| Compound | Symmetry | Method | Computed bandgap [eV] | measured |
|---|---|---|---|---|
| BaCd₃O₄ | Cmmm, orthorhombic | HSE06 | 0.9 | - |
| Sc₂MnOs₂Sn | P-3m1, trigonal | r2SCAN | 0.0 | - |
| Ti₂FeCu | P4/mmm, tetragonal | AM05 | 0.0 | - |
| beta-AlH₃ | - | HSE06 | 4.3 | AlH3 (R-3c): optical gap = 3.72 eV (powder, UV-vis diffuse reflectance absorption edge) |
| Gd(SeO3)Cl | Pnma | HSE06 | 6.0 | - |
| YMnRuGe2 | F222 | r2SCAN+rVV10 | 0.0 | - |
| HfNb5MoN7 | I4mm | PBEsol | 0.0 | - |
| Li2IrTeSe5 | P-1 | HSE06 | 0.0 | - |